Values from experiment

Experiment gives Na2LiBe2F7 (P-421m, Z = 2, diffraction) a unit cell volume of 279 Å³. Experiment gives Lu2CuB4O10 (P21/c, Z = 2, diffraction) a unit cell volume of 301 Å³.